DFT results

Pb2VO(PO4)2 in P2_1/c was studied in r2SCAN+U, where its cell volume per atom equals 13.8 Å³ per atom. When it is measured, the volume is 13.64 Å³/atom (293 K, diffraction).
C18H32MnN2O8P2 in P-1 was studied in r2SCAN+rVV10, where its electric field gradient (EFG) V_zz at nitrogen nuclei equals -8.04 ×10²¹ V/m², its EFG asymmetry parameter η at the N site equals 0.27, its magnitude of the N quadrupole coupling constant equals 3.97 MHz, its highest N NQR frequency equals 3.24 MHz, its electric field gradient (EFG) V_zz at manganese nuclei equals 2.71 ×10²¹ V/m² and its EFG asymmetry parameter η at the Mn site equals 0.45.
A neutral Hf vacancy defect in HfZrCSb in P-3m1 (32-atom cell) was studied in r2SCAN+SOC, where its N(E) within ~0.4 eV of E_F equals 0.453 states/eV per atom.
Within r2SCAN+rVV10 with HSE06 band edges, C2/m HgCdO2(11-1) on P-1 Ca2V2O7(101), fit 3 is found to have a valence band lineup (HgCdO2 measured from Ca2V2O7) of 1.11 eV and a conduction band lineup (HgCdO2 measured from Ca2V2O7) of -1.55 eV.
Within DFT (r2SCAN), ScMgZn2 in Fm-3m is found to have a (1/ρ)(dρ/dT) at 300 K of 0.36 % per K, a volume resistivity at 77 K of 1.6 micro-ohm cm, a resistivity of a 8 nm nanowire along the most favorable of the three axes at 300 K of 19 micro-ohm cm, a current-weighted average electron MFP ⟨ℓ⟩ at 300 K of 13 nm, a Drude relaxation time at 300 K of 16 fs and an electronic contribution to the thermal conductivity at 300 K (Wiedemann–Franz law) of 75 W m⁻¹ K⁻¹.
TaAsO4 in P-1 was studied in DFT (r2SCAN), where its electronic contribution to the dielectric constant equals 4.55, its ionic contribution to the dielectric constant equals 12.9, its refractive index equals 2.13, its linear birefringence equals 0.153, its sub-bandgap reflectance equals 0.131 and its clamped-ion polarisability equals 10.6 Å³ per formula unit.
Within DFT (PBEsol), Sc2PdAl6 in P-3m1 is found to have a lowest optical-branch frequency at the BZ center (negative for an imaginary mode) of 100.4 1/cm.
Within a Pourbaix diagram, 1T-NbS2 in P-3m1 (pH: 7) is found to have a Pourbaix decomposition energy at pH 7 and 1.23 V of 6.25 eV/atom, an atomic fraction lost to dissolution or gas evolution at pH 7 and 1.23 V (excluding O and H) of 67 % and a volume of O-bearing solid corrosion products normalized to the volume of material consumed (pH 7, 1.23 V) of 0.7.
the Y2Fe3Si5 (110) surface in P4/mnc (Y termination above Si and, on the other side, Fe termination above YSi) was studied in DFT (r2SCAN), where its avg. surface energy γ_s equals 1.84 J/m^2 and its directionally averaged mean tensile surface stress f equals 1.4 N/m.
the Pt2Si (112)/Bi2Se3 (0001) interface was studied in r2SCAN+rVV10, where its shortest distance across the interface equals 2.68 Å and its interface dipole Δ equals 0.396 eV.
VCo4Ga3 in I4/mmm was studied in DFT (r2SCAN), where its d ln M/d ln V equals 1.91 and its bulk modulus under hydrostatic loading equals 186 GPa.
Pd2Ga in Pnma was studied in r2SCAN+D3, where its cell volume per atom equals 14.3 Å³ per atom. In the lab, Pd2Ga (Pnma) shows a volume of 14.54 Å³/atom (diffraction).
Ag2SiS3 in P2_1/c was studied in r2SCAN, quasi-harmonic to first order, where its mean linear thermal expansion coefficient at 300 K from r2SCAN equals 18.5 ppm/K, its r2SCAN Grüneisen parameter γ at 300 K equals 1.32, its α_V B_T (300 K, r²SCAN) equals 2.24 MPa/K, its axial thermal expansivity along a at T = 300 K from r²SCAN equals 29.5 ppm/K, its coefficient of thermal expansion α_b in the b direction at 300 K calculated with r2SCAN equals 24.4 ppm/K and its axial thermal expansivity (1/c)(dc/dT) at 300 K from the r2SCAN meta-GGA equals 15.3 ppm/K.
Ti2PtCuGa2 in P-6m2 was studied in DFT (r2SCAN), where its avg. spin mag. moment per Ti (own + induced) equals 0.84 μB.
Within LAK, YAgSn2S4 in P2/m (remark: doubtful: it includes the strain energy of another functional's geometry) is found to have a formation enthalpy of -0.92 eV/atom.
Within r2SCAN+U, CoWO3(BO3) in P21/m is found to have a cell volume per atom of 14.1 Å³ per atom.